{"formula": "β-Ta", "sg": "P4̄2₁m, #113", "xc": "r²SCAN", "vibrational entropy (50 K) [J/(mol K)]": 4.7, "vibrational entropy (100 K) [J/(mol K)]": 14.8, "vibrational entropy (200 K) [J/(mol K)]": 29.5, "vibrational entropy (298 K) [J/(mol K)]": 38.9, "vibrational entropy (600 K) [J/(mol K)]": 56.1, "vibrational entropy (1000 K) [J/(mol K)]": 68.7, "observed": "Ta (Im-3m): standard entropy = 41.5 J/(mol K) (298.15 K, evaluated compilation)"}
{"formula": "Sr₂Cu₃O₄Br₂", "sg": "I4/mmm, #139", "xc": "r²SCAN", "isochoric heat capacity (50 K) [J/(mol K)]": 72, "isochoric heat capacity (100 K) [J/(mol K)]": 144, "isochoric heat capacity (200 K) [J/(mol K)]": 210, "isochoric heat capacity (298 K) [J/(mol K)]": 239, "isochoric heat capacity (600 K) [J/(mol K)]": 264, "isochoric heat capacity (1000 K) [J/(mol K)]": 271}
{"formula": "VTiCN", "sg": "P4/nmm", "xc": "PBEsol+DMFT", "electronic heat capacity coefficient γ [mJ/(mol K²)]": 5.768}
{"formula": "BaPtAu₁₁", "sg": "C2/m, #12", "xc": "r²SCAN", "energy above hull [meV/atom]": 13, "cohesive energy [eV/atom]": 3.72, "states at Fermi level [per eV per atom]": 0.28, "unenhanced Sommerfeld coefficient [mJ/(mol K²)]": 8.6, "density [g/cm³]": 16.34, "formation energy with spin-orbit coupling [eV/atom]": -0.224}
{"formula": "VB", "sg": "Pnma, #62", "xc": "PBEsol+DMFT", "electronic heat capacity coefficient γ [mJ/(mol K²)]": 1.552}
{"formula": "YMgFe", "sg": "C2/m, #12", "xc": "r²SCAN", "energy above hull [meV/atom]": 157, "cohesive energy [eV/atom]": 3.42, "states at Fermi level [per eV per atom]": 0.70, "unenhanced Sommerfeld coefficient [mJ/(mol K²)]": 4.92, "density [g/cm³]": 4.18}
{"formula": "GdIrCu", "sg": "Imma, #74", "xc": "r²SCAN", "energy above hull [meV/atom]": 0.0, "cohesive energy [eV/atom]": 5.57, "states at Fermi level [per eV per atom]": 0.47, "unenhanced Sommerfeld coefficient [mJ/(mol K²)]": 3.33, "density [g/cm³]": 13.3, "formation energy with spin-orbit coupling [eV/atom]": -0.561}
{"formula": "GdY₂Cu₃In₃", "sg": "Amm2, #38", "xc": "r²SCAN", "energy above hull [meV/atom]": 0.0, "cohesive energy [eV/atom]": 3.94, "states at Fermi level [per eV per atom]": 0.40, "unenhanced Sommerfeld coefficient [mJ/(mol K²)]": 8.46, "density [g/cm³]": 7.62}